| crystal | symmetry | case | functional | remark | result | experiment |
|---|---|---|---|---|---|---|
| LaRhSi | P21/c | - | r2SCAN | - | real part of the dielectric function at 633 nm 7.3; ε2 at 633 nm 21 | - |
| As1 Bi2 S2 | C2/m, No. 12 | - | derived from AMSET without the carriers' screening of phonons (r²SCAN's bands fitted to HSE06's, with spin-orbit coupling), and from the phonons' Boltzmann equation (r²SCAN+rVV10) | - | peak p-type ZT at 900 K with the lattice thermal conductivity scaled from 300 K 0.29 | - |
| PuNi | Cmcm | - | r2SCAN | - | magnetization 1.65 T; spin polarisation at the Fermi level 71 % | - |
| Sc2Ni3Sn2 intermetallic | R3m, No. 160 | - | r2SCAN | - | C11 202 GPa; C12 92.7 GPa; C13 72.5 GPa; C33 207 GPa; C44 60.0 GPa; C14 -11.9 GPa | - |
| tetragonal BaC2 | I4/mmm, No. 139 | - | r²SCAN shifted to the HSE06 gap | - | refractive index extrapolated to infinite wavelength 1.84; optical dielectric constant 3.40; optical constant n at 589 nm 1.89; birefringence in the long-wavelength limit 0.206; double refraction for 589 nm light 0.245; Abbe number 23 | - |
| BaAl2O4 | P6322 | +1.5% uniaxial strain along [0001] | HSE06 | - | theoretical lowest direct bandgap 5.767 eV; strain energy 1.975 meV/atom; longitudinal stress in uniaxial tension (+) or compression (−) 3.046 GPa | BaAl2O4 (P63): optical gap 6.5 eV (roughly, at 10 K, by ultraviolet excitation spectroscopy, on a powder) |
| Ba0.5Sr0.5TiO3/La0.5Bi0.5GaO3 on a (001) SrTiO3 substrate | - | - | a dielectric-dependent hybrid + SOC | - | VBM of Ba0.5Sr0.5TiO3 relative to La0.5Bi0.5GaO3 -0.523 eV; theoretical energy gap of Ba0.5Sr0.5TiO3 3.300 eV; theoretical energy gap of La0.5Bi0.5GaO3 4.110 eV | - |
| Nb5Mo3 | P4/mmm | -1% biaxial strain in the (100) plane | LDA | - | density of electronic states g(E) within roughly 0.2 eV on either side of the Fermi level 0.743 states/eV per atom | - |
| sodium protactinium niobium nitride (Na3PaNb2N6) | C2/m, No. 12 | - | r2SCAN | - | hole eff. mass (5° from ab-plane normal) 1.0 m_e; b-axis hole mass mh,b 1.6 m_e; m* of holes at 5° from the a-axis 2.1 m_e | - |
| copper gallium oxide (CuGaO3) | C2/m, No. 12 | - | r2SCAN | - | V/N 10.3 Å3/atom | - |
| Ga3 Nb1 O14 Si2 Sr3 | P321, No. 150 | at 600 K | r2SCAN | - | lattice thermal conductivity 1.3 W/m·K; kL (no isotope scattering) 1.3 W/m·K; polycrystalline lattice thermal conductivity (100 nm grain size) 1.2 W/m·K; phononic thermal diffusivity 0.45 mm²/s; CV per unit volume 2.84 MJ/(m³ K); mode-heat-capacity-weighted average anharmonic linewidth as a percentage of frequency 6.8 | - |
| ScCo3Ga2 intermetallic | P6/mmm, No. 191 | - | r2SCAN | - | avg. Bader charge (Sc) 1.60 e; avg. Bader charge (Co) -0.45 e; avg. Bader charge (Ga) -0.12 e | - |
| ScTi3In3 intermetallic | P6_3/m, No. 176 | (0001) surface plane, 9.4 Å film | PET-MAD-S 1.6 (machine-learned potential) | - | surface energy 1.25 J/m2 | - |
| C18H26MgN8O10S2 | P-1, No. 2 | - | HSE06 | - | theoretical direct gap Eg^dir 4.50 eV; bandgap calculated with spin–orbit coupling (SOC) 4.44 eV | - |
| perovskite SrHfS3 | - | aluminum substituting for hafnium (Al_Hf), in the growth that favours it most | r²SCAN with HSE06 band edges | further charges may be stable | formation energy (charge +3, Fermi level at VBM) -0.58 eV; formation energy (charge +1, Fermi level at VBM) 1.10 eV; formation energy (charge -1, Fermi level at VBM) 2.21 eV | - |
| Mg2Rh3Sn2 | R3m | - | r2SCAN | - | interband imaginary permittivity ε″ at 0.5 eV 48; interband imaginary permittivity ε″ at 0.75 eV 28; interband imaginary permittivity ε″ at 1 eV 15; interband imaginary permittivity ε″ at 1.25 eV 16; interband imaginary permittivity ε″ at 1.5 eV 24; interband imaginary permittivity ε″ at 2 eV 15 | - |
| ScNbNi2Sn2 intermetallic | R3m, No. 160 | - | r2SCAN | - | low-frequency dielectric constant 26.7 | - |
| vanadium platinum carbide (V2PtC) | P6_3/mmc, No. 194 | - | r2SCAN | - | total magnetic moment per atom 0.00 μB per atom | - |
| MgZn6Ga2 intermetallic | Immm, No. 71 | - | SevenNet-0 (machine-learned potential) | - | enthalpy of formation -0.01 eV per atom | - |
| K2Al2Sb2O7 | P-3m1 | - | r2SCAN | - | V/N 17.1 Å3/atom | volume 17.00 Å³/atom (293 K, diffraction) |
| Nb | Im-3m | Zn substituting for Nb, 1 in 32 | rev-vdW-DF2 | doubtful: it includes the strain energy of another functional's geometry | substitution energy E_sub 0.02 eV | - |
| chalcopyrite MgSiP2 | I-42d | on the r2SCAN structure | mBJ | - | theoretical band-gap energy 2.11 eV | band gap 2.2 eV |
| francium titanium selenide (FrTiSe2) | C2/c, No. 15 | - | r²SCAN+rVV10 shifted to the HSE06 gap | - | theoretical excess of the optical onset over the energy gap 0.56 eV; direct absorption onset at α = 10 μm⁻¹ 3.10 eV; absorption coefficient at 589 nm from direct transitions 0.40 per μm; ideal solar cell efficiency η (thickness L = 0.5 μm, direct absorption) 11.0 % | - |
| gold indium chromium sulfide (AuInCr4S8) | F-43m, No. 216 | at 600 K | r2SCAN | - | lattice thermal conductivity 1.6 W/m·K; kL (no isotope scattering) 1.6 W/m·K; polycrystalline lattice thermal conductivity (100 nm grain size) 1.3 W/m·K; phononic thermal diffusivity 0.77 mm²/s; CV per unit volume 2.11 MJ/(m³ K); mode-heat-capacity-weighted average anharmonic linewidth as a percentage of frequency 4.4 | - |